DFT results

Calculations on eta′-Cu$_{6}$Sn$_{5}$ with rVV10 yield a formation enthalpy of 0.01 eV per atom. Experiment gives it a formation enthalpy of -77.4 kJ/mol, or -0.07293 eV/atom (η', 298 K).
With DFT-r2SCAN, we obtain for L12 ScPt$_{3}$ (non-spin-polarized) a formation enthalpy of -1.12 eV per atom. In experiments on ScPt3 (Pm-3m), the formation enthalpy is -380 kJ/mol.
With DFT-r2SCAN, we obtain for Ag1 Pd4 Zn5 in P4/mmm, tetragonal a formation enthalpy of -0.48 eV per atom.
Calculations on Cr1 Hf2 S6 Tl2 in C2/m, monoclinic with DFT-r2SCAN yield a formation enthalpy of -1.30 eV per atom.
With DFT-r2SCAN, we obtain for La17 Pa1 Si18 Zn18 in P$\bar{6}$2m, hexagonal a formation enthalpy of -0.70 eV per atom.
With DFT-r2SCAN, we obtain for Al1 H6 Li3 in P2$_{1}$/c, monoclinic a formation enthalpy of -0.33 eV per atom. In experiments on Al1 H6 Li3 (R-3), the formation enthalpy is -311 kJ/mol (most negative of the experimental literature values in a review).
Calculations on 1T-TiTe$_{2}$ in P$\bar{3}$m1, trigonal with DFT-PBEsol yield a formation enthalpy of -0.71 eV per atom. As measured, it has a formation enthalpy of -50.9 kcal/mol.
Calculations on O4 Ru1 W1 in I4$_{1}$md, tetragonal with r2SCAN+U yield a formation enthalpy of -1.71 eV per atom.
With r2SCAN+rVV10, we obtain for CsCmSe$_{2}$ in R$\bar{3}$m, rhombohedral a formation enthalpy of -1.94 eV per atom.
With r2SCAN+rVV10, we obtain for TlDyCdCl6 in P-31c a formation enthalpy of -1.94 eV per atom.
With mBEEF, we obtain for Cd1 In3 Rh2 in Fmmm, orthorhombic a formation enthalpy of -0.41 eV per atom.
Calculations on Ga4 Pd5 Pt4 in I4/m, tetragonal with DFT-r2SCAN yield a formation enthalpy of -0.56 eV per atom.